Calculated properties

GaInN2 (I-42d) by PET-OMAD-S (machine-learned potential) (remark: without LO-TO splitting) -> highest optical phonon frequency at Γ 625 cm⁻¹
CsAsF6 (caesium hexafluoroarsenate) (F-43m) by r²SCAN -> formation energy -2.6 eV/atom
NiSi (nickel monosilicide) (I4/mcm), spin polarization neglected by r²SCAN -> formation energy -0.2 eV/atom; vs measured: NiSi (Pnma): formation enthalpy = -20.5 kcal/mol (298 K, listed as formation energy)
alpha-anhydrous beryllium sulfate, -1% isotropic strain within the (001) plane by LDA -> strain energy per atom 0.640 meV atom⁻¹, mean in-plane normal stress in the tension-positive convention -0.446 GPa
CNNb2 (Fd-3m) by PBEsol -> formation energy -1.0 eV/atom
Br3IMo (P21/m) by r2SCAN+rVV10 -> formation energy -0.6 eV/atom
AlCl6NaRb2 (Fm-3m) by r2SCAN+rVV10 -> formation energy -2.2 eV/atom
Nb2O7Sn2 (I41) by HSE06 -> calculated electronic band gap 1.9 eV; vs measured: Nb2O7Sn2 (Fd-3m): band gap = 2.3 eV (powder, diffuse reflectance absorption edge)